DFT results

We ran DFT-r2SCAN on ZnGaAlS4 [I-4] and found that its shear modulus is 31.5 GPa, its Young's modulus is 78.3 GPa, its Poisson ratio is 0.25, its density is 3.29 g/cm³, its hydrostatic bulk modulus is 51.1 GPa and its universal anisotropy index is 0.97.
When Y2PtAu [P21/m] is calculated with DFT-r2SCAN, the unscreened plasma energy of free electrons is 4.00 eV, the least unscreened plasma energy over polarisations is 3.24 eV, the lowest plasmon is 12.17 eV, the plasmonic quality −ε1/ε2 at 633 nm is 0.61, the sunlight absorbed by an opaque piece is 40 % and the daylight through a 10 nm film is 44 %.
When VAl2 [P6/mmm] is calculated with DFT-r2SCAN, the lowest optical phonon at the zone centre (negative if imaginary) is -37.04 cm⁻¹.
We ran DFT-r2SCAN on Ta2Fe3Ir [P63/mmc] and found that its resistivity times mean free path along worst axis is 19.2 ×10⁻¹⁶ Ω m².
When AuAlTe2 [Pccm] is calculated with r²SCAN+rVV10, the electron effective mass is 0.34 electron masses.
We ran r²SCAN+U on LiSr6Cu2O9 [Immm] and found that its density is 5.14 g/cm³ and its energy above competing phases is 15 meV/atom.
We ran r²SCAN shifted to the HSE06 gap on Mg(HSO4)2 [P21/c] and found that its onset of direct absorption at 1 per μm is 9.38 eV, its calculated onset above band gap is 1.42 eV, its onset of direct absorption at 10 per μm is 10.07 eV, its direct absorption at 589 nm is 0.00 per μm and its efficiency of an ideal solar cell 0.5 μm thick by direct absorption is 0.0 %.
We ran DFT-r2SCAN on InAsO3 [R3m] and found that its electron effective mass is 0.50 electron masses.
When BeO [P63/m] is calculated with DFT-r2SCAN, the lowest optical phonon at the zone centre (negative if imaginary) is 244.8 cm⁻¹, the mean lattice thermal conductivity at 300 K is 74.65 W/(m K), the lattice thermal conductivity across the c axis at 300 K is 50.13 W/(m K), the lattice thermal conductivity along the c axis at 300 K is 123.7 W/(m K) and the mean lattice thermal conductivity at 300 K with a single isotope of each element is 74.83 W/(m K). In the lab, BeO (P63mc) shows a thermal conductivity of 370 W/(m K) (300 K) and a thermal conductivity of 260 W/(m K) (ceramic, 293 K). In the lab, BeO (bromellite, P63mc) shows a thermal conductivity of 370 W/(m K) (in the basal plane).
We ran r²SCAN+SOC on WRhPt [Imm2] and found that its formation energy is -0.3 eV per atom.
We ran r²SCAN+rVV10 on Ba2OSe [Cmc21] and found that its mean Bader charge (Ba) is 1.44 e, its mean Bader charge (O) is -1.47 e and its mean Bader charge (Se) is -1.41 e.
We ran r²SCAN+rVV10 shifted to the HSE06 gap on Rb4CeAc3S8 [R-3m] and found that its onset of direct absorption at 1 per μm is 5.34 eV, its calculated onset above band gap is 2.02 eV, its onset of direct absorption at 10 per μm is 5.47 eV, its direct absorption at 589 nm is 0.00 per μm and its efficiency of an ideal solar cell 0.5 μm thick by direct absorption is 0.4 %.
We ran DFT-HSE06 on the (110) face of K2NaInSb2 [Cmce] (terminated by K over Sb and In, from the bulk band edges) and found that its surface ionization energy is 3.9 eV.
When CoSeO4·H2O [C2/c] is calculated with DFT-HSE06, the electronic permittivity is 2.92, the refractive index is 1.71, the birefringence is 0.098, the reflectance below the gap is 0.068 and the electronic polarisability is 8.96 Å³ per formula unit.
We ran DFT-HSE06 on P vacancy in BaSi7P10 [P1] (site 1a at 0.54 0.17 0.91) and found that its transition level above valence band (+1/0) is 0.78 eV, its transition level below conduction band (+1/0) is 0.60 eV, its transition level above valence band (0/-1) is 1.13 eV and its transition level below conduction band (0/-1) is 0.25 eV.
We ran r²SCAN+rVV10 on Fr3H2I [P-3m1] and found that its quadrupole coupling size (I) is 108 MHz and its highest NQR line (I) is 32.3 MHz.